Formula	Space group	System	Theory	Remark	Result	expt.
monoclinic Cr2HfO9Sr3	No. 5	-	HSE06	-	electronic permittivity 5.35; refractive index 2.31; birefringence 0.155; reflectance below the gap 0.157; electronic polarisability 25.5 Å³ per formula unit	-
hexagonal La6MnTe2	No. 189	-	r2SCAN+rVV10	-	states at Fermi level with spin-orbit coupling 0.91 per eV per atom	-
triclinic Hf3O9Y2	No. 2	-	r2SCAN	-	volume 12 Å³ per atom	-
monoclinic Au2Ir3La6	No. 12	-	r2SCAN	-	volume 30 Å³ per atom	-
orthorhombic N2O3Ti3	No. 63	N_O defect, site 4c at 0 0.75 0.25	r2SCAN with HSE06 band edges	-	transition level below conduction band (+3/-1) 2.37 eV	-
monoclinic AsMgPSi	No. 9	V_As defect	HSE06	-	transition level above valence band (+3/+2) 0.24 eV; transition level below conduction band (+3/+2) 1.62 eV; transition level above valence band (+2/+1) 0.30 eV; transition level below conduction band (+2/+1) 1.57 eV; transition level above valence band (+1/0) 0.89 eV; transition level below conduction band (+1/0) 0.98 eV	-
orthorhombic CrMg14O16Zn	No. 47	-	r2SCAN+U	-	field gradient Vzz (Zn) -4.13 ×10²¹ V/m²; field gradient's asymmetry (Zn) 0.60; quadrupole coupling size (Zn) 12.2 MHz; highest NQR line (Zn) 3.44 MHz; field gradient Vzz (Cr) -8.73 ×10²¹ V/m²; field gradient's asymmetry (Cr) 0.86	-
hexagonal Hf5In(10-10) surface	No. 189	18.8 Å film	HSE06	doubtful: it includes the strain energy of another functional's geometry	surface energy 2.2 J/m²	-
rhombohedral As4Ga4HgS	No. 160	-	a fit to the RPA's screening (on r2SCAN's bands)	-	inverse range of the screening 1.20 Å⁻¹	-
tetragonal Al2Co3Ta	No. 123	-	r2SCAN	-	volume 12 Å³ per atom	-
CsI2	I4/mmm	-	r2SCAN+rVV10	-	energy of formation -1.2 eV per atom	-
rhombohedral Ni2Rh7Sr3	No. 166	-	r2SCAN	-	states at the Fermi level per eV per atom of its element (Sr 4d) 0.17; states at the Fermi level per eV per atom of its element (Ni 3d) 1.05; states at the Fermi level per eV per atom of its element (Rh 4d) 0.96	-
monoclinic vanadyl arsenate	No. 14	-	r2SCAN+rVV10	without LO-TO splitting	top optical phonon 1109 cm⁻¹	-
monoclinic O9Si4Sn	No. 5	-	r2SCAN+rVV10	doubtful	hole mass (harmonic mean over directions) 2.788 m_e	-
monoclinic Cd2Hg2Mg2S5Te	No. 5	-3% uniaxial strain along [010]	MACE-MPA-0 (machine-learned potential)	-	lowest optical phonon at the zone centre (negative if imaginary) 14.51 cm⁻¹	-
triclinic Ho5O12V2	No. 2	-	HSE06	4f levels left out	calculated band gap 1.8 eV	-
BaCaAl4O8	P-31m	-	r2SCAN	-	energy above hull 0.0 meV/atom; cohesive energy 6.28 eV/atom; density 3.84 g/cm³	-
orthorhombic FeKS3Ti	No. 63	-	r2SCAN shifted to the HSE06 gap	-	refractive index at long wavelengths 3.52; electronic permittivity 12.4; birefringence at long wavelengths 1.919; birefringence at 589 nm 1.341; onset of direct absorption at 1 per μm 1.26 eV	-
defect chalcopyrite cadmium aluminum selenide	No. 82	-	GLLB-SC	-	calculated band gap 3.6 eV	band gap = 3.08 eV (13 K, optical energy gap)
hexagonal PRuTi	No. 189	-	r2SCAN+rVV10	-	net moment 0.0 μB per atom	-
beta-copper monoselenide	-	-	r2SCAN+rVV10	-	permittivity at 633 nm (ε1) -2.5; permittivity at 633 nm (ε2) 6.3	-
D019 Fe3Sn	P63/mmc	+1% uniaxial strain along [1-100]	r2SCAN	without LO-TO splitting	top optical phonon 266 cm⁻¹	-
Ba4Nb2WO12	R3m	holes	r2SCAN + spin-orbit coupling	The holes are so heavy that they may hop rather than move in bands, which the calculation assumes	Seebeck coefficient at 900 K (doping 1e+18 per cm³) 858 μV/K; Seebeck coefficient at 900 K (doping 1e+19 per cm³) 660 μV/K; Seebeck coefficient at 900 K (doping 1e+20 per cm³) 461 μV/K; Seebeck coefficient at 900 K (doping 1e+21 per cm³) 260 μV/K	-
monoclinic Cu2HfSeTe2	No. 12	-	r2SCAN	-	highest polar longitudinal frequency 222 cm-1	-